* RbAuCl4 (C2/c): r2SCAN+rVV10 calculated direct band gap with SOC 2.08 eV
* Na2SrPuO4 (P2/m): r2SCAN shifted to the HSE06 gap lowest photon energy with direct absorption coefficient α_dir ≥ 1 μm⁻¹ 3.49 eV, calculated onset–gap separation (E_onset − E_gap) 0.15 eV, lowest photon energy with direct absorption coefficient α_dir ≥ 10 μm⁻¹ 5.36 eV, absorption coefficient at 589 nm from direct transitions 0.00 per μm, ideal solar conversion efficiency of a 0.5 micron thick PV cell without phonon-assisted absorption 1.2 %
* MgMoN2 (P6_3/mmc), at 300 K: DFT (r2SCAN) median vg (heat carriers, highest-κ direction) 3.8 km/s, median lifetime of heat-carrying phonons along the direction of highest thermal conductivity 15 ps
* Ga7N6 (R3m): DFT (r2SCAN) lowest of the three principal plasma energies 0.00 eV, intermediate-to-maximum principal plasma frequency ratio 1, total solar absorptance of a smooth, flat surface 67 %, daylight transmittance at a film thickness of 200 nm 6 %, quasi-static Q_LSPR (−ε1/ε2) at 555 nm 0.00, optical reflectance for 555 nm light 19 %
* Mo3Rh2Cu3 (R32): MACE-MPA-0 (machine-learned potential) compression modulus 222 GPa
* Ca2AgSi3 (Fmmm), conduction-band electrons: HSE06+SOC Seebeck coefficient at 600 K and a carrier concentration of 1e+18 cm⁻³ -6 μV/K, Seebeck coefficient at 600 K and a carrier concentration of 1e+19 cm⁻³ -6 μV/K, Seebeck coefficient at 600 K and a carrier concentration of 1e+20 cm⁻³ -6 μV/K, Seebeck coefficient at 600 K and a carrier concentration of 1e+21 cm⁻³ -11 μV/K
* Ce3Bi2S (Immm), (101) surface: DFT (r2SCAN) E_vac − EF 3.32 eV
* BaMgPF (P4/nmm): DFT (r2SCAN) min. optical phonon freq. at Γ (imag. as negative) 77.33 1/cm, mean κ_lat (T = 300 K) 6.032 W m-1 K-1, basal-plane (⊥ c) lattice thermal conductivity at T = 300 K 7.389 W m-1 K-1, c-axis κ_lat at 300 K 3.317 W m-1 K-1, direction-averaged lattice contribution to the thermal conductivity at 300 K with every element isotopically pure 6.119 W m-1 K-1
* CaNi2Sn3 (C2/m), tin-119 Mössbauer spectra: DFT (r2SCAN) mean IS (vs. CaSnO3 or SnO2) 1.88 mm/s
* Zr2TaNbGe2 (Immm): HISS density of states within about 0.2 eV of the Fermi energy 0.322 states/eV per atom, Voigt–Reuss–Hill shear modulus 85.44 GPa, polycrystalline Young's modulus (Hill) 219.2 GPa, ν_VRH 0.283, longitudinal sound speed in the polycrystalline material 5.586 km/s, transverse elastic wave velocity in the polycrystal 3.074 km/s
* CuNiSnO4 (Imma): r2SCAN+U unsigned on-site spin magnetic moment (Cu, w/ SOC) 0.73 Bohr magnetons, unsigned on-site spin magnetic moment (Ni, w/ SOC) 1.68 Bohr magnetons
* cubic cesium silver indium chloride: DFT (r2SCAN) a 10.52 angstrom, D_calc 4.005 g/cc, mean nearest-neighbour distance 2.793 angstrom; vs experimental value: a = 10.469 Å (213 K, diffraction)